With rev-vdW-DF2, we obtain for TaNbAg2 (P4/mmm) (on the lattice of TaNbRu2) a density of states within about 0.2 eV of the Fermi energy of 1.076 states/eV per atom and an avg. Fermi velocity vF of 2.994 10⁵ m/s.
With DFT (r2SCAN), we obtain for TaCsSe3 (No. 194) a volume per atom of 31.1 A^3/atom.
With hybrid DFT (HSE06), we obtain for CrBi2S4Cl (No. 12) a calculated energy gap of 2.03 eV.
Calculations on the (001) face of beta-TaNO (10.3 Å film) with vdW-DF-C09 yield a surface ionisation energy of 6.84 eV.
Calculations on BiSn2K2As (No. 31) with HSE06 with spin-orbit coupling yield a HSE06+SOC band gap of 0.22 eV, a HSE06 spin splitting at the valence band maximum of 181 meV, a HSE06 share of the spin texture along one axis near the VBM of 100 % and a CBM spin splitting (HSE06) of 57 meV.
With PBE linear response, Monte Carlo, we obtain for NiMnAs2 (No. 164) (transition: Néel) a T_N (linear response) of 509 K.
With r²SCAN+rVV10, we obtain for Zn5Li4Si3 (No. 187) an E_form of -0.13 eV per atom.
Calculations on fcc Al (-1.5% biaxial strain in the (001) plane) with DFT (r2SCAN) (remark: doubtful: the k-mesh, or the interpolation on it, may be too coarse) yield a volume per atom of 15.6 A^3/atom. Measurements on unstrained Al (Fm-3m) find a volume of 16.41 Å³/atom (diffraction).
Calculations on Ga19In17N36:Ca (thickness 600 nm, background doping 1e17 cm⁻³) with VASP (PBE+U) yield a level position in the gap, Et − E_VBM of 0.4879 eV and a solar energy conversion efficiency of 19.3 %.
With DFT (r2SCAN), we obtain for KAsSe2 (No. 40) an E_form of -0.70 eV per atom.
With r²SCAN+rVV10, we obtain for Hf5CSb3 (P63/mcm) an E_form of -0.70 eV per atom.
Calculations on YHSe (P-6m2) with r²SCAN+D4 yield a crystal density of 5.66 g/cm^3.
Calculations on Sn4Ni4Zr3Hf (No. 215) with DFT-PBEsol yield a volume per atom of 18.6 A^3/atom.
Calculations on CrFeO3 (No. 148) (transition: Curie) with r²SCAN+U fit to orders, Monte Carlo yield a TC from Jij fitted to energies of spin configurations of 430 K.
With r²SCAN+rVV10, we obtain for PdK2Br2F2 (No. 25) a volume per atom of 24.1 A^3/atom.
Calculations on AlBN2 (No. 8) (-1.6% biaxial strain in the (100) plane) with PET-MAD-S 1.6 (machine-learned potential) yield a strain energy per atom of 9.164 meV atom⁻¹ and a mean in-plane stress (negative in compression) of -10.33 GPa.